Simulation summary

## Ti3MoCo2Si2Ge in Ima2
PBEsol+DMFT results
γ_el: 17.460 mJ/(mol K²)

## Ba₂SrThTe₇ in Imm2, temperature: 300
self-consistent phonons (a learned potential corrected by r2SCAN+rVV10, on DFT's structure as the potential relaxed it when warm) results
vibrational free energy at 300 K from SCPH with an r2SCAN-corrected potential: -75.3 meV atom⁻¹
vibrational entropy at 300 K by SCPH in a potential corrected to r2SCAN: 544 J/(mol K)
onset temperature of phonon stability (SCPH, ML potential corrected to r²SCAN): 0.0 K
anharmonicity measure σ^A at 300 K without zero-point motion (SCPH, r2SCAN-corrected potential): 0.26

## Hf₂CoAs in P2₁/m
a learned potential, harmonic, on a structure that the potential relaxed and DFT didn't results
MLIP ratio of the top to the bottom of the first phonon gap (1 if gapless): 1.06
E_ZP (ML potential): 29.0 meV atom⁻¹
harmonic lattice entropy at 298 K from ML force field phonons: 138.4 J/(mol K)

## KYCu₂O₄ in P4/mmm
r2SCAN results
S_vib(50 K): 9.6 J/(mol K)
S_vib(100 K): 44.0 J/(mol K)
S_vib(200 K): 120.0 J/(mol K)
S_vib(298 K): 182.4 J/(mol K)
S_vib(600 K): 308.0 J/(mol K)
S_vib(1000 K): 407.2 J/(mol K)

## Bi₂Mg₄O₉ in P3̄c1
r2SCAN results
S_vib(50 K): 12 J/(mol K)
S_vib(100 K): 51 J/(mol K)
S_vib(200 K): 158 J/(mol K)
S_vib(298 K): 260 J/(mol K)
S_vib(600 K): 484 J/(mol K)
S_vib(1000 K): 668 J/(mol K)

## Mo₂O₃ in R3̄c, +1% [112̄0] uniaxial strain
PBEsol+DMFT results
γ_el: 1.175 mJ/(mol K²)

## ScRuCuSn in F4̄3m, lattice fixed to that of ScCoCuSn
PBEsol+DMFT results
γ_el: 6.968 mJ/(mol K²)

## W₃Ru in Pm3̄n
r2SCAN results
distance to the convex hull: 123 meV atom⁻¹
cohesive energy per atom: 7.44 eV atom⁻¹
DOS(E_F): 1.03 per eV per atom
Sommerfeld parameter γ from the bare DOS at E_F: 9.68 mJ/(mol K²)
mass density: 17.54 g/cm3
energy of formation including the spin-orbit interaction: 0.115 eV atom⁻¹

## Ni₂N in Pnnm
PBEsol+DMFT results
γ_el: 10.854 mJ/(mol K²)

## SiTe glass (atomic ratio Si:Te = 19:81)
r2SCAN+rVV10 results
remark: a learned potential made the glass
vibrational entropy at 300 K: 5.54 k_B per atom
zero-point vibrational energy (ZPVE): 24.4 meV atom⁻¹

## Cs₂CmNb₂O₇ in Cmcm
r2SCAN results
distance to the convex hull: 29 meV atom⁻¹
cohesive energy per atom: 5.97 eV atom⁻¹
DOS(E_F): 0.08 per eV per atom
Sommerfeld parameter γ from the bare DOS at E_F: 0.22 ×10⁻⁴ k_B/K per atom
mass density: 6.94 g/cm3
total moment μ_tot: 0.00 μB per formula unit

## Sc₄Mg₃Au in P4/mmm
r2SCAN results
distance to the convex hull: 38 meV atom⁻¹
cohesive energy per atom: 3.34 eV atom⁻¹
DOS(E_F): 0.68 per eV per atom
Sommerfeld parameter γ from the bare DOS at E_F: 12.80 mJ/(mol K²)
mass density: 4.23 g/cm3
energy of formation including the spin-orbit interaction: -0.263 eV atom⁻¹

## KH₃PO₃F in P2₁/c
r2SCAN results
heat capacity at constant volume (50 K): 40.5 J/(mol K)
heat capacity at constant volume (100 K): 72.0 J/(mol K)
heat capacity at constant volume (200 K): 101.7 J/(mol K)
heat capacity at constant volume (298 K): 122.4 J/(mol K)
heat capacity at constant volume (600 K): 167.4 J/(mol K)
heat capacity at constant volume (1000 K): 194.4 J/(mol K)

## Ni₃Cu₂ in R3̄m
PBEsol+DMFT results
γ_el: 62.85 mJ/(mol K²)

## K₂Cu₂Br₇ in C2/m
r2SCAN+rVV10 results
distance to the convex hull: 74 meV atom⁻¹
cohesive energy per atom: 2.75 eV atom⁻¹
DOS(E_F): 0.41 per eV per atom
Sommerfeld parameter γ from the bare DOS at E_F: 10.6 mJ/(mol K²)
mass density: 4.18 g/cm3

## NiCu in P63/mmc, (10-10) surface, 4.3 Å film
PBEsol+DMFT results
γ_el: 18.690 mJ/(mol K²)

## TaFeRhZn in F4̄3m, (110) slab, thickness t = 4.2 Å
PBEsol+DMFT results
γ_el: 28.148 mJ/(mol K²)

## Eu₃InO in Pm3̄m
r2SCAN, harmonic results
ω_upper/ω_lower of the lowest phonon gap (r2SCAN, 1 if none): 1.32
r2SCAN ZPE: 22.0 meV atom⁻¹
r²SCAN-calculated S_vib at 298 K: 222.0 J/(mol K)

## Ta₂MoO₆ in P3̄1m
r2SCAN+U results
S_vib(50 K): 10.8 J/(mol K)
S_vib(100 K): 40.5 J/(mol K)
S_vib(200 K): 108.0 J/(mol K)
S_vib(298 K): 168.3 J/(mol K)
S_vib(600 K): 302.4 J/(mol K)
S_vib(1000 K): 411.3 J/(mol K)

## FeOCl in Pmmn
r2SCAN+U+rVV10 results
S_vib(50 K): 5.7 J/(mol K)
S_vib(100 K): 19.2 J/(mol K)
S_vib(200 K): 48.0 J/(mol K)
S_vib(298 K): 71.1 J/(mol K)
S_vib(600 K): 118.5 J/(mol K)
S_vib(1000 K): 155.4 J/(mol K)
experimental value: standard entropy = 82.56 J/(mol K) (powder, 298.15 K, adiabatic calorimetry)

## YbZr(PO4)2 in C2
r2SCAN results
distance to the convex hull: 60 meV atom⁻¹
cohesive energy per atom: 6.11 eV atom⁻¹
DOS(E_F): 0.53 per eV per atom
Sommerfeld parameter γ from the bare DOS at E_F: 14.9 mJ/(mol K²)
mass density: 5.40 g/cm3
energy of formation including the spin-orbit interaction: -3.005 eV atom⁻¹

## C54 RuAl₂, external pressure of 8 GPa
PET-OMAD-S (machine-learned potential) results
softest optical mode frequency at q = 0 (negative if unstable): 135.4 cm-1
average linear CTE at 300 K: 7.201 ppm/°C
Grüneisen parameter at 300 K: 1.600
Cp (300 K): 64.02 J/(mol K)
standard entropy at 298.15 K: 62.43 J/(mol K)
experimental value: RuAl2 (orthorhombic TiSi2 type, Fddd) at ambient pressure: heat capacity = 62.01 J/(mol K) (ceramic, 300 K, laser flash)

## YbUPo₄ in Imm2
r2SCAN+rVV10 results
cohesive energy per atom: 3.86 eV atom⁻¹
DOS(E_F): 0.91 per eV per atom
Sommerfeld parameter γ from the bare DOS at E_F: 12.90 mJ/(mol K²)
mass density: 10.36 g/cm3

## Ti₄Ta₂Ge₅ in Ibam
r2SCAN results
distance to the convex hull: 46 meV atom⁻¹
cohesive energy per atom: 5.49 eV atom⁻¹
DOS(E_F): 0.52 per eV per atom
Sommerfeld parameter γ from the bare DOS at E_F: 13.5 mJ/(mol K²)
mass density: 8.51 g/cm3
energy of formation including the spin-orbit interaction: -0.582 eV atom⁻¹